Ionization potential
- samarium: 5.64 eV
- scandium: 6.56 eV
- bromine: 11.81 eV
- actinium: 5.38 eV